Calculated properties

1. Sr<sub>3</sub>YIrO<sub>6</sub> (strontium yttrium iridium oxide) (R-3c): r²SCAN energy separation ΔE to the next valence band 0.00 eV
2. rock-salt AgBr (Fm-3m): r²SCAN (remark: without LO-TO splitting) highest optical phonon frequency at Γ 83 cm-1; vs measured: highest zone-centre phonon = 85 cm⁻¹ (25 K, far-infrared reflection)